With r²SCAN, we obtain for tetragonal ScAgAl2 [P4/mmm] a formation energy relative to the convex hull of 57 meV per atom, a crystal binding energy relative to isolated atoms of 3.87 eV per atom, a Fermi-level density of states of 0.42 per eV per atom, an unrenormalized Sommerfeld coefficient γ_0 of 3.92 mJ/(mol K²) and a ρ_calc of 4.87 g cm⁻³.

With r²SCAN, we obtain for tetragonal TaRuPt2 [I4/mmm] a formation energy relative to the convex hull of 79 meV per atom, a crystal binding energy relative to isolated atoms of 6.98 eV per atom, a Fermi-level density of states of 0.44 per eV per atom, an unrenormalized Sommerfeld coefficient γ_0 of 4.20 mJ/(mol K²), a ρ_calc of 18.33 g cm⁻³ and an energy of formation including the spin-orbit interaction of -0.575 eV per atom.

With r²SCAN, we obtain for tetragonal TiCr2Al5 [I4/mmm] a formation energy relative to the convex hull of 62 meV per atom, a crystal binding energy relative to isolated atoms of 3.98 eV per atom, a Fermi-level density of states of 0.45 per eV per atom, an unrenormalized Sommerfeld coefficient γ_0 of 8.56 mJ/(mol K²) and a ρ_calc of 3.95 g cm⁻³.

Calculations on Y4CBi2 [I4/mmm] with r²SCAN+rVV10 yield a formation energy relative to the convex hull of 6 meV per atom, a crystal binding energy relative to isolated atoms of 5.15 eV per atom, a Fermi-level density of states of 0.75 per eV per atom, an unrenormalized Sommerfeld coefficient γ_0 of 12.46 mJ/(mol K²), a ρ_calc of 7.07 g cm⁻³ and an energy of formation including the spin-orbit interaction of -0.816 eV per atom.

Calculations on monoclinic Ba3SrIr [Cc] with r²SCAN+rVV10 yield a formation energy relative to the convex hull of 14 meV per atom, a crystal binding energy relative to isolated atoms of 3.41 eV per atom, a Fermi-level density of states of 0.74 per eV per atom, an unrenormalized Sommerfeld coefficient γ_0 of 8.70 mJ/(mol K²), a ρ_calc of 4.64 g cm⁻³ and an energy of formation including the spin-orbit interaction of -0.137 eV per atom.

Calculations on WMo2O8 [C2/m] with PBEsol+DMFT yield a Sommerfeld constant of 7.66 mJ/(mol K²).

With r²SCAN, we obtain for tetragonal Cs5Au3F [I4/mcm] a formation energy relative to the convex hull of 26 meV per atom, a crystal binding energy relative to isolated atoms of 2.48 eV per atom, a Fermi-level density of states of 0.55 per eV per atom, an unrenormalized Sommerfeld coefficient γ_0 of 11.70 mJ/(mol K²), a ρ_calc of 5.70 g cm⁻³ and an energy of formation including the spin-orbit interaction of -0.831 eV per atom.

With r²SCAN, we obtain for orthorhombic Ti8MnGa2 [Immm] a formation energy relative to the convex hull of 38 meV per atom, a crystal binding energy relative to isolated atoms of 4.45 eV per atom, a Fermi-level density of states of 0.59 per eV per atom, an unrenormalized Sommerfeld coefficient γ_0 of 15.3 mJ/(mol K²) and a ρ_calc of 5.38 g cm⁻³.

With r²SCAN, we obtain for CeRu3Si2 [P6/mmm] a formation energy relative to the convex hull of 93 meV per atom, a crystal binding energy relative to isolated atoms of 6.06 eV per atom, a Fermi-level density of states of 0.90 per eV per atom, an unrenormalized Sommerfeld coefficient γ_0 of 12.72 mJ/(mol K²) and a ρ_calc of 8.51 g cm⁻³. When CeRu3Si2 (P6/mmm) is measured, the Sommerfeld coefficient is 39 mJ/(mol K²).

With PBEsol+DMFT, we obtain for tetragonal Pt5Pd [P4/mmm] a Sommerfeld constant of 25.650 mJ/(mol K²).

With r²SCAN, we obtain for SrMg2Au4Zn [R-3m] a formation energy relative to the convex hull of 72 meV per atom, a crystal binding energy relative to isolated atoms of 3.10 eV per atom, a Fermi-level density of states of 0.30 per eV per atom, an unrenormalized Sommerfeld coefficient γ_0 of 5.60 mJ/(mol K²), a ρ_calc of 9.98 g cm⁻³ and an energy of formation including the spin-orbit interaction of -0.559 eV per atom.

Calculations on trigonal ZrNb2ReS8 [P3m1] (+0.8% (0001) biaxial strain) with PBEsol+DMFT (remark: doubtful: the k-mesh, or the interpolation on it, may be too coarse) yield a Sommerfeld constant of 22.55 mJ/(mol K²).